1. Ba0.5Pb0.5TiO3/SrSnO3 on SrSnO3(001): a dielectric-dependent hybrid + spin-orbit coupling VBO (Ba$_{0.5}$Pb$_{0.5}$TiO$_{3}$ − SrSnO$_{3}$) 1.415 eV, calculated energy gap of Ba$_{0.5}$Pb$_{0.5}$TiO$_{3}$ 2.640 eV, calculated energy gap of SrSnO$_{3}$ 4.281 eV
2. (013) orthorhombic CuRb$_{2}$Br$_{3}$ surface (Pnma, no. 62), outermost layer Cu, subsurface Rb, from the bulk band edges: HSE06 E$_{vac}$ − E$_{VBM}$ 5.12 eV
3. monoclinic Na$_{2}$Se$_{5}$ (C2/m, no. 12), shear strain of +2.25% between the [001] and [010] directions: MACE-MPA-0 (machine-learned potential) strain-induced change in total energy 0.275 meV atom⁻¹, shearing stress 0.147 GPa
4. rhombohedral Mg$_{2}$SeS (R$\bar{3}$m, no. 166): r2SCAN energy spacing of the two uppermost valence bands 0.00 eV
5. tetragonal MnCr$_{2}$GeN (I4/mcm, no. 140): r2SCAN interband ε$_{2}$ at 0.5 eV 28, interband ε$_{2}$ at 0.75 eV 18, interband ε$_{2}$ at 1 eV 25, interband ε$_{2}$ at 1.25 eV 27, interband ε$_{2}$ at 1.5 eV 24, interband ε$_{2}$ at 2 eV 18
6. eta-Ni$_{3}$Ti (P6$_{3}$/mmc, no. 194): LDA mean atomic volume 10.9 Å³ per atom; vs measured: volume 11.67 Å³/atom (diffraction)
7. tetragonal Li$_{2}$RbCsTe$_{2}$ (P4mm, no. 99), same cell size and shape as CsRbLi$_{2}$Se$_{2}$: SG4 lowest q = 0 optical phonon frequency ν$_{opt}$ (minus sign if imaginary) 56.99 cm-1, direction-averaged optical dielectric constant 5.297, static refractive index n(0) averaged over directions 2.301, double refraction (n$_{e}$ − n$_{o}$) -0.106
8. GdBCO (Gd-123): r2SCAN elastic modulus c$_{44}$ 59.0 GPa, elastic modulus c$_{55}$ 47.9 GPa, elastic modulus c$_{66}$ 93.2 GPa
9. monoclinic Ga$_{3}$Cr$_{2}$Sc$_{4}$C$_{3}$ (C2/c, no. 15): r2SCAN Ga 4p electron count per atom (filled states) 2.3, Ga 4p-band center vs. E$_{F}$ (occupied states) -2.70 eV, C 2p electron count per atom (filled states) 3.3, C 2p-band center vs. E$_{F}$ (occupied states) -3.17 eV
10. rhombohedral Bi$_{2}$Ga$_{3}$ (R$\bar{3}$c, no. 167): r2SCAN+rVV10 NN Ga–Ga separation 2.85 Å, shortest Ga–Bi distance 2.93 Å
11. triclinic C$_{16}$H$_{9}$NO$_{2}$S (P$\bar{1}$, no. 2): r2SCAN+rVV10 shifted to the HSE06 gap RI (long-wavelength limit) 1.96, optical dielectric constant 3.84, refractive index at 589 nm 2.10, birefringence in the long-wavelength limit 0.725, Δn(589 nm) 0.954, E$_{onset}$ (direct absorption, α = 1/μm) 3.06 eV
12. tetragonal Ag$_{2}$Pd$_{9}$Y (P4/mmm, no. 123): r2SCAN spectral width of the indefinite-permittivity range 0.00 eV, interband ε$_{2}$ averaged over 800–2500 nm 47
13. hexagonal gallium monosulfide (P$\bar{6}$m2, no. 187), calculated at 300 K: r2SCAN+rVV10 median phonon mean free path for heat conduction 150 nm, median group velocity of heat-carrying phonons 2.6 km/s, median relaxation time of heat-carrying phonons 46 ps
14. tetragonal indium sesquitelluride (I4$_{1}$md, no. 109), zinc at the indium position, at the allowed chemical potentials that minimize its formation energy: r2SCAN+rVV10 with HSE06 band edges (remark: further charges may be stable) defect formation energy at mid-gap 0.49 eV
15. monoclinic AgTlTe$_{3}$ (C2/c, no. 15): r2SCAN+rVV10 mean energy of the filled tellurium 5s states measured from the valence band edge -11.09 eV, Te 5p electron count per atom (filled states) 4.2, mean energy of the filled tellurium 5p states measured from the valence band edge -2.60 eV
16. tetragonal NH$_{4}$RbBr$_{2}$ (I4$_{1}$/amd, no. 141): r2SCAN effective mass of conduction electrons within the a–b plane 0.40 m₀, m$_{e}$*[001] 0.39 m₀
17. rutile magnesium difluoride, sulfur at the fluorine position: HSE06 (remark: further charges may be stable) zero-phonon line energy E$_{ZPL}$ for capture of a hole by the defect with charge -1 5.66 eV, ⟨ħω⟩ (h⁺ capture, initial q = -1) 59 meV
18. TaRuS4 (Amm2): r2SCAN+rVV10 g(E$_{F}$) 0.32 per eV per atom
19. cubic pyrochlore yttrium digermanate: an estimate of Ce³⁺'s light (r2SCAN+U ΔSCF and a learned potential's force constants) estimated ΔE$_{Stokes}$(Ce³⁺) 0.20 eV, est. emission FWHM per band (Ce³⁺ doublet, 300 K) 190 meV
20. rhombohedral K$_{2}$HfB$_{2}$O$_{6}$ (R$\bar{3}$m, no. 166): r2SCAN mean atomic volume 12.7 Å³ per atom
21. tetragonal GaZn$_{2}$AuGd (I$\bar{4}$m2, no. 119): HSE06 lowest q = 0 optical phonon frequency ν$_{opt}$ (minus sign if imaginary) 51.70 cm-1
22. orthorhombic V$_{5}$As$_{3}$ (Pnma, no. 62): r2SCAN V 3d electron count per atom (filled states) 4.0, V 3d-band center vs. E$_{F}$ (occupied states) -2.00 eV, As 4s electron count per atom (filled states) 1.6, As 4s-band center vs. E$_{F}$ (occupied states) -12.27 eV, As 4p electron count per atom (filled states) 3.9, As 4p-band center vs. E$_{F}$ (occupied states) -4.45 eV
23. tetragonal Bi$_{3}$La (I4/mmm, no. 139): r2SCAN+rVV10 interband ε$_{2}$ at 0.5 eV 70, interband ε$_{2}$ at 0.75 eV 49, interband ε$_{2}$ at 1 eV 50, interband ε$_{2}$ at 1.25 eV 32, interband ε$_{2}$ at 1.5 eV 22, interband ε$_{2}$ at 2 eV 15
24. orthorhombic SnGa$_{2}$Pt$_{2}$RhY$_{3}$ (Amm2, no. 38): r2SCAN Rh-site V$_{zz}$ 7.39 ×10²¹ V/m², rhodium electric field gradient (EFG) asymmetry parameter 0.67, Ga-site V$_{zz}$ 1.48 ×10²¹ V/m², gallium electric field gradient (EFG) asymmetry parameter 0.12, magnitude of C$_{Q}$(Ga) 6.13 MHz, highest NQR transition frequency for Ga 3.07 MHz
25. rhombohedral RhInTe$_{2}$ (R$\bar{3}$m, no. 166): MS1 mean atomic volume 29.6 Å³ per atom
26. (100) cubic holmium dihydride surface (Fm$\bar{3}$m, no. 225), outermost layer 2 H, subsurface Ho: r2SCAN WF 5.24 eV
27. Pnma SnS(100) on F-43m SiGe(110): r2SCAN+rVV10 with HSE06 band edges VBO (SnS − SiGe) -0.488 eV
28. Mg3As2 (R-3c): r2SCAN calculated hydrostatic deformation potential of the lowest direct gap (dE/d ln V) 3.37 eV, bulk modulus under hydrostatic loading 48.7 GPa
29. tetragonal InWHf$_{2}$ (P4/mmm, no. 123): PBEsol room-temperature resistivity 27.6 μΩ-cm
30. cubic spinel zinc orthogermanate: r2SCAN one-dimensional rms displacement of Zn atoms at 298 K 0.076 Å, one-dimensional rms displacement of Ge atoms at 298 K 0.059 Å, one-dimensional rms displacement of O atoms at 298 K 0.073 Å
31. triclinic In$_{3}$AlSe$_{10}$ (P1, no. 1): rev-vdW-DF2 CBM effective mass 0.26 m₀
32. trigonal AlGa$_{3}$SbAs$_{3}$ (P3m1, no. 156): HSE06 calculated electronic band gap 0.60 eV